Computed values

Cd2SeS (P-4m2, tetragonal) | r2SCAN and r2SCAN+rVV10 | electronic permittivity 6.00 | ionic permittivity 3.42 | refractive index 2.45 | birefringence 0.003 | reflectance below the gap 0.176 | electronic polarisability 15.9 Å³ per formula unit [measured: Cd2SeS (alloy, P63mc): refractive index 2.35 (film, transmission)]
Hg3AsSe4Br (P6_3mc, hexagonal) | HSE06 | electronic permittivity 7.68 | refractive index 2.77 | birefringence 0.540 | reflectance below the gap 0.221 | electronic polarisability 40.6 Å³ per formula unit
GaAs | r2SCANh | electronic permittivity 10.8 [measured: electronic permittivity 10.92]
Sn2MoO6 (P321, trigonal) | r2SCAN+U and PBEsol+U (remark: has imaginary modes) | electronic permittivity 5.53 | refractive index 2.35 | birefringence 0.199 | reflectance below the gap 0.163 | electronic polarisability 15.2 Å³ per formula unit | highest polar longitudinal frequency 724 cm-1
Cu2GaAlS4 (I-4, tetragonal) | HSE06 | electronic permittivity 5.89 | refractive index 2.43 | birefringence 0.009 | reflectance below the gap 0.173 | electronic polarisability 21.9 Å³ per formula unit
BiInTeO6 (P-31c, trigonal) | HSE06 | electronic permittivity 4.49 | refractive index 2.12 | birefringence 0.047 | reflectance below the gap 0.129 | electronic polarisability 15.9 Å³ per formula unit
Li2ZnGeS4 (Pc) | HSE06 | electronic permittivity 4.40 | refractive index 2.10 | birefringence 0.045 | reflectance below the gap 0.126 | electronic polarisability 20.4 Å³ per formula unit
La4FeGa3O12 (P-1) | HSE06 | electronic permittivity 4.57 | refractive index 2.14 | birefringence 0.049 | reflectance below the gap 0.131 | electronic polarisability 30.9 Å³ per formula unit
InCrWO6 (P-31c, trigonal) | HSE06 | electronic permittivity 4.80 | refractive index 2.19 | birefringence 0.228 | reflectance below the gap 0.139 | electronic polarisability 13.6 Å³ per formula unit
Rb2LaUSe4 (P2/m, monoclinic) | r2SCAN+rVV10 shifted to the HSE06 gap | electronic permittivity 6.08 | efficiency of an ideal solar cell 0.5 μm thick by direct absorption 29.1 %
NiGeF4 (Pmn2_1, orthorhombic) | r2SCAN+U and HSE06 (remark: has imaginary modes) | electronic permittivity 2.47 | refractive index 1.57 | birefringence 0.019 | reflectance below the gap 0.050 | electronic polarisability 7.16 Å³ per formula unit | highest polar longitudinal frequency 597 cm-1
Cu2InAlS4 (I-4) | r2SCAN | electronic permittivity 6.92 | ionic permittivity 2.42 | refractive index 2.63 | birefringence 0.010 | reflectance below the gap 0.202 | electronic polarisability 25.0 Å³ per formula unit
post-aragonite SrCO3 | r2SCAN | electronic permittivity 2.94 | ionic permittivity 17.1 | refractive index 1.72 | birefringence 0.178 | reflectance below the gap 0.069 | electronic polarisability 5.46 Å³ per formula unit [measured: SrCO3 (Pnma): refractive index 1.61 (at 589 nm); SrCO3 (strontianite, Pnma): size of the birefringence 0.15 (single crystal, at 589 nm)]
In3CrO6 (R-3, rhombohedral) | HSE06 | electronic permittivity 4.22 | refractive index 2.05 | birefringence 0.032 | reflectance below the gap 0.119 | electronic polarisability 15.1 Å³ per formula unit
KSmGeSe4 (P21) | HSE06 | electronic permittivity 5.24 | refractive index 2.29 | birefringence 0.333 | reflectance below the gap 0.154 | electronic polarisability 27.9 Å³ per formula unit
Sr3Mn2TaO9 (P-3m1, trigonal) | r2SCAN+U and HSE06 | electronic permittivity 7.44 | ionic permittivity 22.8 | refractive index 2.73 | birefringence 0.075 | reflectance below the gap 0.215 | electronic polarisability 29.3 Å³ per formula unit